formula & space group & case & expt. & theory & remark & result \\
\hline
magnesium zinc oxide Mg$_{3}$ZnO$_{4}$ & No. 221 & holes & - & HSE06 + spin-orbit coupling & - & Seebeck coefficient at 300 K and a carrier concentration of 1e+18 cm⁻³ 688 uV/K; Seebeck coefficient at 300 K and a carrier concentration of 1e+19 cm⁻³ 489 uV/K; Seebeck coefficient at 300 K and a carrier concentration of 1e+20 cm⁻³ 291 uV/K; Seebeck coefficient at 300 K and a carrier concentration of 1e+21 cm⁻³ 98 uV/K \\
vanadium antimonide V$_{5}$Sb & No. 65 & - & - & DFT-r2SCAN & - & bulk modulus K 149 GPa \\
ScAu8Zn4 & I4/mmm & - & - & DFT-r2SCAN & - & CIELAB lightness L* 86; CIELAB a* 1; colour coordinate b* 4; C* 4 \\
MnSi(BO$_{3}$)$_{2}$ & No. 148 & - & - & r2SCAN+U & without LO-TO splitting & highest-frequency Γ mode without LO–TO splitting 1262 cm-1 \\
CaSn2As2 & R-3m & - & - & r2SCAN+rVV10 & - & theoretical density 5.47 g/cm³; formation energy with respect to competing phases -50 meV per atom; cohesive energy of the solid 3.68 eV/atom; density of states at the Fermi level 0.06 per eV per atom \\
SiCl$_{3}$ & No. 148 & at 8 GPa & - & optPBE-vdW & - & min. optical phonon freq. at Γ (imag. as negative) 66.47 cm-1 \\
Ba$_{3}$P$_{3}$N$_{7}$ & No. 13 & (001) surface, Ba-terminated, with PN beneath, from the bulk band edges & - & DFT-HSE06 & - & E$_{vac}$ − E$_{CBM}$ -0.03 eV \\
intermetallic Hf$_{2}$Pd & No. 139 & (103) surface, Hf$_{2}$Pd-terminated, with Hf$_{2}$Pd beneath & - & DFT-r2SCAN & - & isotropic surface stress f (tensile positive) 1.8 N/m \\
rubidium yttrium actinium selenide Rb$_{2}$YAcSe$_{4}$ & No. 10 & - & - & r2SCAN+rVV10 shifted to the HSE06 gap & - & RI (λ = 589 nm, ⊥ ab plane) 2.24; refractive index at 589 nm for light polarized along b 2.37; refractive index for 589 nm light polarised parallel to the a-axis 2.38 \\
Mg6SO3Se2 & P1 & +1% biaxial strain in the (100) plane & - & DFT-PBEsol & without LO-TO splitting & highest-frequency Γ mode without LO–TO splitting 538 cm-1 \\
MgCdSi2P4 & I-4 & B on Si's site & - & the study of a defect (r2SCAN, along one configuration coordinate) & - & Huang–Rhys parameter S of the defect center 3.2; room-temperature linewidth of the acceptor emission band 0.22 eV \\
BeCN$_{2}$ & No. 119 & substitutional copper impurity at the beryllium site & - & r2SCAN with HSE06 band edges & - & (+/0) CTL above the VBM 0.35 eV; (+/0) CTL below the CBM 4.65 eV; (0/-) CTL above the VBM 1.72 eV; (0/-) CTL below the CBM 3.29 eV \\
intermetallic HfIrSn & No. 216 & - & - & optB88-vdW & without LO-TO splitting & highest-frequency Γ mode without LO–TO splitting 152 cm-1 \\
lutetium scandium indium nitride LuScIn$_{2}$N$_{4}$ & No. 65 & - & - & DFT-PBEsol & - & min. optical phonon freq. at Γ (imag. as negative) 97.75 cm-1 \\
hafnium tin sulfide HfSnS$_{3}$ & No. 62 & substitutional vanadium impurity at the hafnium site & - & DFT-HSE06 & - & (0/-) CTL above the VBM 0.20 eV; (0/-) CTL below the CBM 1.47 eV; (-/2-) CTL above the VBM 1.30 eV; (-/2-) CTL below the CBM 0.37 eV \\
intermetallic BaAu$_{2}$Ga$_{2}$ & No. 139 & +1.5% uniaxial strain along [001] & - & HSE12 & - & min. optical phonon freq. at Γ (imag. as negative) 54.46 cm-1 \\
Zn$_{2}$P$_{2}$O$_{7}$ & No. 2 & - & - & DFT-r2SCAN & - & 24 component of the elastic stiffness tensor in Voigt notation -6.8 GPa; 25 component of the elastic stiffness tensor in Voigt notation 15.7 GPa; 26 component of the elastic stiffness tensor in Voigt notation 24.8 GPa; 34 component of the elastic stiffness tensor in Voigt notation 3.0 GPa; 35 component of the elastic stiffness tensor in Voigt notation 38.1 GPa; 36 component of the elastic stiffness tensor in Voigt notation 25.2 GPa \\
intermetallic Rh$_{6}$AgAuZn$_{4}$ & No. 139 & - & - & PET-OMat-S (machine-learned potential) & - & average volume per atom 14.6 Å³/atom \\
KCoO2 & R-3m & - & KCoO2 (tetragonal, P4/nmm): density = 3.65 g/cm³ (powder, directly measured, not X-ray density) & r2SCAN+U & - & theoretical density 4.90 g/cm³; formation energy with respect to competing phases 76 meV per atom \\
barium ruthenium fluoride BaRuF$_{6}$ & No. 2 & - & - & DFT-r2SCAN & - & Ru quadrupolar coupling constant C$_{Q}$ (absolute value) 259 MHz; highest-frequency Ru NQR line 76.7 MHz \\
AgNiSbS$_{3}$ & No. 19 & - & - & DFT-HSE06 & - & calculated minimum direct band gap 1.78 eV; calculated band gap with SOC 1.71 eV; calculated direct band gap with SOC 1.77 eV \\
BaLa(BO3)2 & R-3 & - & - & DFT-r2SCAN & - & magnetic moment 0.10 Bohr magnetons per atom \\
Zr5Zn4In & P4/mmm & - & - & DFT-r2SCAN & - & bare intraband plasma frequency ħω_p 2.63 eV; minimum Drude plasma frequency over polarization directions 1.48 eV; first (lowest) plasmon energy 14.90 eV; solar absorptance α$_{s}$ (opaque) 44 %; T$_{lum}$ (film thickness 10 nm) 19 %; spectral width of the hyperbolic regime 0.00 eV \\
manganese rhodium cobalt germanide MnRhCoGe & No. 216 & -1% uniaxial strain along [111] & MnRhCoGe (LiMgPdSn-type (Y-type) cubic Heusler, F-43m): saturation moment per atom = 1.225 μB (5 K, vibrating sample magnetometry up to 50 kOe) & DFT-r2SCAN & - & magnetic moment 1.26 Bohr magnetons per atom \\